In the lab, MnB (Cmcm) shows a saturation moment per atom of 0.77 μB (10 K, vibrating-sample magnetometry). Calculations on CrB-type MnB with r2SCAN+SOC yield a spin-only saturation magnetization μ₀M_s of 1.46 T.
With r2SCAN+SOC, we obtain for Co5HfSc4 (P4/mmm) a spin-only saturation magnetization μ₀M_s of 0.13 T.